Computed values

1. Cs2PaI4Br2 (space group C2/m): HSE06 calculated energy band gap 3.3 eV
2. Sr2Ga3Ge (space group Fmmm): r²SCAN average QTAIM atomic volume of Sr 20.6 Å3, average QTAIM atomic volume of Ga 26.4 Å3, average QTAIM atomic volume of Ge 30.6 Å3
3. HfPd2Zn (space group P4/mmm): r²SCAN Pd quadrupolar coupling constant C_Q (absolute value) 47.7 MHz, highest zero-field quadrupole resonance frequency of the Pd nuclei 14.3 MHz, V_zz at the Zn nucleus -1.58 ×10²¹ V/m², asymmetry parameter of the electric field gradient at Zn 0.00, Zn quadrupolar coupling constant C_Q (absolute value) 4.65 MHz, highest zero-field quadrupole resonance frequency of the Zn nuclei 1.40 MHz
4. platinic oxide (PtO2) (space group R-3m, #166): r2SCAN+D4 calculated energy band gap 1.7 eV; vs experimental value: PtO2 (P-3m1): band gap = 1.3 eV (film, optical)
5. strontium gallate (SrGa2O4) (space group P2_1/c, #14), Li dopant on a Sr site (Li_Sr), at (0.46, 0.74, 0.15), Wyckoff 4e, for the growth condition that minimizes the defect's E_f: r2SCAN with HSE06 band edges E_f(q = +2, E_F = E_VBM) 1.44 eV, E_f(q = 0, E_F = E_VBM) 2.30 eV, E_f(q = -1, E_F = E_VBM) 4.00 eV
6. C4H4B2N20 (space group P-1, #2): r2SCAN+rVV10 average QTAIM atomic volume of C 9.4 Å3, average QTAIM atomic volume of H 4.7 Å3, average QTAIM atomic volume of B 1.5 Å3, average QTAIM atomic volume of N 14.2 Å3
7. samarium molybdenum sulfide (SmMo6S8) (space group R-3, #148), (11-20) surface, terminated by half a plane of S over half a plane of S and Mo: r²SCAN average surface stress (f_xx + f_yy)/2 (positive in tension) 1.1 N/m
8. GaCuTeSe (space group Cc, #9), hole transport: HSE06+SOC absolute Seebeck coefficient S(T = 600 K) at doping level N = 1e+18 cm⁻³ 559 μV K⁻¹, absolute Seebeck coefficient S(T = 600 K) at doping level N = 1e+19 cm⁻³ 365 μV K⁻¹, absolute Seebeck coefficient S(T = 600 K) at doping level N = 1e+20 cm⁻³ 191 μV K⁻¹, absolute Seebeck coefficient S(T = 600 K) at doping level N = 1e+21 cm⁻³ 78 μV K⁻¹
9. scandium indium aluminum antimonide (Sc2InAl3Sb6) (space group Pm, #6): PET-OMat-S (machine-learned potential) lowest zone-center optical phonon frequency (negative if imaginary) 29.78 1/cm
10. thorium mercury carbide (Th3Hg2C) (space group Pmmn, #59): r²SCAN average volume per atom 25 Å³ per atom
11. potassium mercury tin telluride (K2HgSnTe4) (space group I-42m, #121): r2SCAN+rVV10 m_e* 0.26 m_e
12. silver indium disulfide (AgInS2) (space group Pna2_1, #33): r²SCAN mean atoms-in-molecules (AIM) charge on Ag 0.44 e, mean atoms-in-molecules (AIM) charge on In 1.35 e, mean atoms-in-molecules (AIM) charge on S -0.89 e
13. calcium cadmium selenide (CaCdSe2) (space group Pmn2_1, #31): r2SCAN+rVV10 wavenumber of the lowest optical phonon at the Γ point 33 1/cm, highest zone-centre vibrational wavenumber excluding the longitudinal-optical (LO) shift 229 1/cm
14. Ti-Ta-Al compound TiTaAl2 (space group P2/m, #10): PBEsol unit-cell parameter a 5.009 angstrom, lattice parameter b 2.824 angstrom, unit-cell edge length c 5.045 angstrom, mass density 7.094 g/cm³, mean NN distance 2.814 angstrom, conventional unit cell angle β 111.9 degrees
15. MoIr3 (space group Cmcm): LDA (remark: doubtful: it includes the strain energy of another functional's geometry) formation enthalpy -0.4 eV per atom
16. Au3Ag3Ge10P12 (space group R3m, #160): HSE06 calculated energy band gap 0.0 eV
17. RbAgTiBr6 (space group P312): r2SCAN+rVV10 formation enthalpy -1.2 eV per atom
18. Co2PuBr8 (space group C2/m): r2SCAN+U+rVV10 absolute value of the spin moment μ_S at the Co site (SOC included) 2.55 Bohr magnetons, absolute value of the spin moment μ_S at the Pu site (SOC included) 3.86 Bohr magnetons
19. cadmium mercury zinc telluride (CdHgZn2Te4) (space group P-42m, #111): PET-OMat-S+D3(BJ) (machine-learned potential) (remark: without LO-TO splitting) maximum zone-center phonon frequency (no LO-TO splitting) 173 1/cm
20. titanium niobium boride (Ti2NbB6) (space group P6/mmm, #191): r²SCAN unscreened plasma energy of the conduction electrons 6.23 eV, energy of the lowest plasmon mode 23.35 eV, solar-weighted absorptance of an optically thick sample 41 %, daylight transmission at 10 nm thickness 23 %, width of the hyperbolic frequency range 0.00 eV, interband ε_2 averaged over 800–2500 nm 20
21. barium nickel tin antimonide (BaNi2SnSb) (space group P4/nmm, #129): r²SCAN formation enthalpy -0.5 eV per atom
22. lithium zinc tin sulfide (Li2ZnSnS4) (space group Pc, #7): r²SCAN elastic stiffness C46 -0.5 GPa
23. bixbyite diindium trioxide (space group Ia-3, #206), interstitial N (N_i), Δμ at the growth limit of lowest defect ΔH_f: r2SCAN with HSE06 band edges (remark: further charges may be stable) E_form (E_F at midgap) 4.35 eV
24. scandium gold silicide (ScAu6Si2) (space group P4/mmm, #123): r²SCAN worst-axis resistivity scaling figure of merit ρ_0 × λ 15.0 ×10⁻¹⁶ Ω m²